compound; symmetry; system; method; remark; result; experimental value
rock-salt YAs; Fm-3m; dilute Al solute; r2SCAN meta-GGA; it replaces Y; "ΔH_sol at saturation 1.72 eV; volume change ΔV -10.6 Å³ per solute atom"; -
Ba2Cr7O14 (barium chromium oxide); R-3m, rhombohedral; -; r2SCAN+U; -; density of states at the Fermi level 0.13 per eV per atom; -
MnTiO3-II; -; -; r2SCAN+U; -; V/N 11 Å3/atom; MnTiO3 (R-3): volume = 10.89 Å³/atom (diffraction)
Y2OS2; Pnma; -; r2SCAN meta-GGA; -; "elastic shear modulus 37 GPa; E-modulus 98 GPa"; -
Ag2ZnBr2I2; P1, triclinic; -; DFT-LDA; doubtful: it includes the strain energy of another functional's geometry; formation energy per atom -0.7 eV per atom; -
orthorhombic Ni2Ge(001) contact to cubic InAs(110); -; -; r2SCAN+rVV10 with HSE06 band edges; this method failed a lab check: a barrier's change between two metals on one substrate; "Schottky barrier height for electrons -0.40 eV; Schottky barrier height for holes 0.69 eV"; -
AlTe (aluminum telluride); Fm-3m, cubic; -; r2SCAN meta-GGA; -; V/N 25 Å3/atom; -
RbScSnTe3 (rubidium scandium tin telluride); P21/m, monoclinic; -; r2SCAN+rVV10; -; V/N 36 Å3/atom; -
Mg5Se4S; Immm; -; r2SCAN meta-GGA; -; "highest phonon frequency ω_max 348 cm-1; ωLO,max at Γ 348 cm-1; mean phonon frequency 177 cm-1; TD derived from the average phonon frequency 340 K; max. phononic bandgap width 0 cm-1; ZPE 33.0 meV/atom"; -
PbBAsO5; P31, trigonal; -; HSE06 hybrid DFT; -; calculated band gap Eg 5.3 eV; -
HfZn2 on H-terminated diamond(001); -; -; r2SCAN meta-GGA; -; areal energy density of the interface 1.80 J/m2; -
Sr2NiRh intermetallic; R3m, rhombohedral; -; r2SCAN+rVV10; -; maximum spin moment within an atomic sphere 0.20 Bohr magnetons; -
Tl2BeCl4 (thallium beryllium chloride); P21/m, monoclinic; -; HSE06 hybrid DFT; -; calculated band gap Eg 4.6 eV; -
MgZr3Ti2 intermetallic; P4/mmm, tetragonal; -; r2SCAN meta-GGA; -; "interband imaginary permittivity ε″ at 0.5 eV 63; interband imaginary permittivity ε″ at 0.75 eV 52; interband imaginary permittivity ε″ at 1 eV 42; interband imaginary permittivity ε″ at 1.25 eV 39; interband imaginary permittivity ε″ at 1.5 eV 34; interband imaginary permittivity ε″ at 2 eV 24"; -
P63mc AlN(0001)B on F-43m SiC(111)A, fit 2; -; -; r2SCAN+rVV10; -; "work of separation 7.19 J/m2; d_min (film–substrate) 1.82 angstrom; dipole potential step across the interface -1.69 eV"; -
RhSbSe3; Pnma, orthorhombic; -; r2SCAN meta-GGA; -; B0 45 GPa; -
CaIrInGa2Al; Pmma, orthorhombic; -; DFT (PBEsol); -; B0 82 GPa; -
NiPt3B2 (nickel platinum boride); Pm, monoclinic; -; r2SCAN meta-GGA; -; "elastic shear modulus 65.3 GPa; E-modulus 178 GPa; ν 0.36; ρ_calc 15.1 g/cm3; bulk modulus B 215 GPa; Ranganathan–Ostoja-Starzewski anisotropy index 1.2"; -
Pb3TiO6; Cmc21; -; r2SCAN meta-GGA; -; "a-axis electron effective mass 0.52 m0; electron effective mass along [001] 0.80 m0; electron effective mass along the b axis 1.6 m0"; -
InSe monolayer/Cu(100); -; -; r2SCAN+rVV10; -; "ideal work of separation (unrelaxed) 0.861 J/m2; vertical distance between the monolayer and the surface 2.283 angstrom; contact work function 4.627 eV"; -
CoAs2; P21/c; at 300 K; r2SCAN meta-GGA; -; "median MFP of heat-carrying phonons 67 nm; median vg of heat-carrying phonons 3.0 km s⁻¹; thermal-conductivity-weighted median phonon lifetime 21 ps"; -
CaZnAsF; P4/nmm, tetragonal; hole transport; r2SCAN+SOC; -; "600 K Seebeck coefficient when doped to 1e+18 carriers per cubic centimeter 689 uV/K; 600 K Seebeck coefficient when doped to 1e+19 carriers per cubic centimeter 492 uV/K; 600 K Seebeck coefficient when doped to 1e+20 carriers per cubic centimeter 297 uV/K; 600 K Seebeck coefficient when doped to 1e+21 carriers per cubic centimeter 112 uV/K"; -
Ta2PtS7 (tantalum platinum sulfide); C2/m, monoclinic; -; r2SCAN+rVV10; -; "density of states at the Fermi level with spin-orbit coupling 0.09 per eV per atom; SOC-corrected cohesive energy 5.13 eV per atom"; -
Sc2Hf3N4 (scandium hafnium nitride); P-3m1, trigonal; -; r2SCAN meta-GGA; -; calculated band gap Eg 0.0 eV; -
ZrTi3 intermetallic; Pmmn, orthorhombic; (102) slab; r2SCAN meta-GGA; -; work function 3.4 eV; -
ZrPt2Zn; Pmmn; -; r2SCAN meta-GGA; -; density of states at the Fermi level 0.34 per eV per atom; -
AgMnVCl6 (silver manganese vanadium chloride); P-31c, trigonal; -; HSE06 hybrid DFT; -; "maximum absolute local magnetic moment on Mn (atomic-sphere integration) 4.50 Bohr magnetons; maximum absolute local magnetic moment on V (atomic-sphere integration) 1.77 Bohr magnetons"; -
Sr2Ir3ZnSi4; P-4m2; -; r2SCAN meta-GGA; -; "modulus of the zinc nuclear quadrupole coupling e²Qq/h 3.34 MHz; highest NQR transition frequency for Zn 1.00 MHz"; -
NbNi2 intermetallic; Cmcm, orthorhombic; -; HSE06 hybrid DFT; -; electronic DOS in a window of about ±0.2 eV centered on the Fermi energy 0.365 states/eV per atom; -
Bi3O4Br; P4/mmm, tetragonal; -; DFT (PBEsol); -; static k value 34; -
MoSe2 monolayer/Cu(100); -; -; r2SCAN+rVV10; -; "ideal work of separation (unrelaxed) 0.989 J/m2; vertical distance between the monolayer and the surface 2.40 angstrom; contact work function 4.67 eV; vacuum-level shift ΔE_vac upon sheet adsorption -0.197 eV"; -
Ti2Nb4Mo3 intermetallic; P-3m1, trigonal; -; r2SCAN meta-GGA; -; "Fermi-level DOS projected onto Ti 3d orbitals (per eV per Ti atom) 1.68; Fermi-level DOS projected onto Nb 4d orbitals (per eV per Nb atom) 1.03; Fermi-level DOS projected onto Mo 4d orbitals (per eV per Mo atom) 0.63"; -